compound & symmetry & expt. & method & remark & result \\
\hline
LaMg3Rh8 & R3m, no. 160 & - & r2SCAN & metallic, and in good metals electrons carry most of the heat & ratio of bulk to shear moduli (K/G) 3.31; speed of longitudinal sound waves 5.05 km s⁻¹; transverse sound velocity 2.34 km s⁻¹; average sound speed v_avg 2.64 km s⁻¹; Debye characteristic temperature 307 K; minimum lattice contribution to the thermal conductivity 0.83 W/(m K) \\
ZrPd8Bi2 & P-1, no. 2 & - & r2SCAN & - & principal component of the electric field gradient at the zirconium site 5.43 ×10²¹ V/m²; zirconium electric field gradient (EFG) asymmetry parameter 0.32; modulus of the zirconium nuclear quadrupole coupling e²Qq/h 23.1 MHz; highest Zr NQR frequency 6.80 MHz; principal component of the electric field gradient at the bismuth site -17.3 ×10²¹ V/m²; bismuth electric field gradient (EFG) asymmetry parameter 0.23 \\
Y4BiAs2Se & P2/m, no. 10 & - & r2SCAN+rVV10 & - & average Bader volume of Y 16.1 Å³; average Bader volume of Bi 40.6 Å³; average Bader volume of As 34.1 Å³; average Bader volume of Se 33.9 Å³ \\
tritin tetraoxide (Sn3O4) & P2_1/c, no. 14 & - & r2SCAN+rVV10 & - & crystallographic density D_x 6.18 g/cm3; energy above the convex hull of competing phases 25 meV per atom; cohesive energy 4.76 eV atom⁻¹ \\
SiC2N4(100) (Pn-3m)/SnF4(001) (I4/mmm) stack & - & - & r2SCAN+rVV10 & - & minimum interfacial distance 1.59 Å \\
K2ScTe3O12 & R-3m, no. 166 & - & r2SCAN & - & net magnetization 0.06 μB per atom \\
Fe5SiB2 & I4/mcm & net moment = 1.13 μB/atom (at 5 K, from the magnetisation in 5 T, on a polycrystal) & PBEsol & - & maximum atomic magnetic moment μ_max 1.82 Bohr magnetons; saturation magnetisation μ_0M_s 1.21 T; magnitude of the spin polarization at the Fermi level 35 %; energy gain of the FM state over the most stable alternative spin configuration 29 meV per magnetic atom \\
LuScO2S & P4mm, no. 99 & - & TASK & - & electron effective mass m* 0.92 m₀ \\